DFT results

[r²SCAN+U] BaFe4InO7 in P21: E above hull = 41 meV/atom, density = 5.59 g cm⁻³
[r²SCAN+rVV10] C5H7ClNO4PZn in P2_1/c: E above hull = 125 meV/atom, cohesive energy = 4.70 eV atom⁻¹, density = 2.15 g cm⁻³
[r²SCAN+rVV10] CsAgZnCl4 in P21/m: E above hull = 19 meV/atom, cohesive energy = 3.06 eV atom⁻¹, density = 3.93 g cm⁻³
[r²SCAN+U] Ni2Mn3TiP6O24 in P1: E above hull = 42 meV/atom, density = 3.53 g cm⁻³
[r2SCAN] NbP4O12 in C2/c: E above hull = 40 meV/atom, cohesive energy = 5.48 eV atom⁻¹, density = 3.03 g cm⁻³
[r²SCAN+U] PuCaLiO5 in C2/c: E above hull = 52 meV/atom, density = 5.58 g cm⁻³
[r2SCAN] HfSrO3 in Imma: E above hull = 0.0 meV/atom, cohesive energy = 6.98 eV atom⁻¹, density = 7.63 g cm⁻³, formation energy per atom including spin-orbit coupling = -3.646 eV atom⁻¹ [lab value: HfSrO3 (Pnma): formation enthalpy -1784 kJ/mol, or -3.697 eV/atom (298 K, Kubaschewski's thermochemical tables); HfSrO3 (perovskite): density 7.74 g/cm³ (from unit-cell volume)]
[r2SCAN] RbCuBeSe2 in Cmme: E above hull = 45 meV/atom, cohesive energy = 3.54 eV atom⁻¹, density = 4.40 g cm⁻³
[r²SCAN+U] Mn2PbF8 in I-42m: E above hull = 0.0 meV/atom, density = 5.25 g cm⁻³, formation energy per atom including spin-orbit coupling = -2.700 eV atom⁻¹
[r²SCAN+rVV10] Rb2AsCl5 in I4mm: E above hull = 23 meV/atom, cohesive energy = 3.03 eV atom⁻¹, density = 2.94 g cm⁻³
[r²SCAN+rVV10] In2CdSe3S in P1: E above hull = 17 meV/atom, cohesive energy = 3.27 eV atom⁻¹, density = 5.21 g cm⁻³
[r²SCAN+rVV10] SBr3Cl in Pmn21: E above hull = 16 meV/atom, cohesive energy = 1.87 eV atom⁻¹, density = 3.22 g cm⁻³